Calculated properties

PBEsol, harmonic gives Ca2TiGeO6 [R-3, #148] an ω_upper/ω_lower for the first phonon band gap (PBEsol, 1 if none) of 1.17, an E_ZPE from PBEsol phonons of 64.3 meV per atom and a S_vib (298 K, PBEsol) of 196 J/(mol K).
DFT-PBEsol gives ordered CdSe0.75S0.25 [Cm, #8] a mean coefficient of linear thermal expansion at room temperature of 2.857 ×10⁻⁶ K⁻¹, a thermodynamic Grüneisen parameter γ_th at room temperature of 0.321, an isobaric heat capacity C_p at room temperature of 47.74 J/(mol K) and a standard entropy at 298.15 K of 83.40 J/(mol K).
PBEsol, harmonic predicts that KH4F5 [P422] has an ω_upper/ω_lower for the first phonon band gap (PBEsol, 1 if none) of 1.74, an E_ZPE from PBEsol phonons of 137.2 meV per atom and a S_vib (298 K, PBEsol) of 250 J/(mol K).
DFT-PBEsol predicts that Heusler YCu2In [Fm-3m, #225] has a lowest optical-branch frequency at the BZ center (negative for an imaginary mode) of 107.7 cm⁻¹, a mean coefficient of linear thermal expansion at room temperature of 15.74 ×10⁻⁶ K⁻¹, a thermodynamic Grüneisen parameter γ_th at room temperature of 1.986, an isobaric heat capacity C_p at room temperature of 100.20 J/(mol K) and a standard entropy at 298.15 K of 160.36 J/(mol K).
Measurements on Ba (Im-3m) find a heat capacity of 28.1 J/(mol K) (298.15 K, evaluated compilation). Measurements on Ba (bcc, Im-3m) find a standard entropy of 62.8 J/(mol K) (298 K). DFT-PBE predicts that Ba (elemental barium) [Fm-3m, #225] has an isobaric heat capacity C_p at room temperature of 26.34 J/(mol K) and a standard entropy at 298.15 K of 63.64 J/(mol K).
PBEsol, harmonic, at constant volume predicts that Tl2PdSnSe4 [I4/mcm] (element: Tl) has a harmonic C_v(298 K) from PBEsol of 193.6 J/(mol K).
r²SCAN+rVV10, harmonic, at constant volume predicts that CuCd2GaTe4 [I-42m] has a molar heat capacity at constant volume at 298 K (harmonic, r²SCAN) of 193.6 J/(mol K).
PET-MAD, harmonic (on a structure that the potential relaxed and DFT didn't) gives KBe2CN3 [Cmcm] an upper-to-lower edge frequency ratio of the lowest phonon band gap (machine-learning potential, 1 if no gap) of 1.01, a MLIP zero-point energy E_ZPE of 120.7 meV per atom, a vibrational entropy at 298 K from a machine-learning potential of 92.4 J/(mol K) and a harmonic heat capacity at 298 K by a learned potential of 91.0 J/(mol K).
DFT-PBEsol predicts that AuCu3-type ScIn3 [Pm-3m, #221] has a mean coefficient of linear thermal expansion at room temperature of 18.81 ×10⁻⁶ K⁻¹, a thermodynamic Grüneisen parameter γ_th at room temperature of 2.012, an isobaric heat capacity C_p at room temperature of 101.68 J/(mol K) and a standard entropy at 298.15 K of 169.72 J/(mol K).
PBEsol, harmonic gives Na2ThTeO6 [P21] (element: Th) an ω_upper/ω_lower for the first phonon band gap (PBEsol, 1 if none) of 1.03, an E_ZPE from PBEsol phonons of 59.1 meV per atom, a S_vib (298 K, PBEsol) of 224 J/(mol K), a harmonic C_v(298 K) from PBEsol of 200 J/(mol K), a Th-projected mean phonon frequency from PBEsol of 120 cm⁻¹ and a Th RMS thermal displacement per Cartesian direction at 298 K from PBEsol of 0.073 Å.
PBEsol, harmonic predicts that Rh2Pt [Pnma] (element: Pt) has an ω_upper/ω_lower for the first phonon band gap (PBEsol, 1 if none) of 1, an E_ZPE from PBEsol phonons of 30.0 meV per atom, a S_vib (298 K, PBEsol) of 99.0 J/(mol K), a Pt-projected mean phonon frequency from PBEsol of 134 cm⁻¹, a platinum mean force constant ⟨F⟩ calculated with PBEsol of 227 N/m and a Pt RMS thermal displacement per Cartesian direction at 0 K from PBEsol of 0.0267 Å.
PET-OMAD-S (machine-learned potential) predicts that ordered Mg0.5Zn0.5Te [P3m1, #156] has a standard entropy at 298.15 K of 80.98 J/(mol K).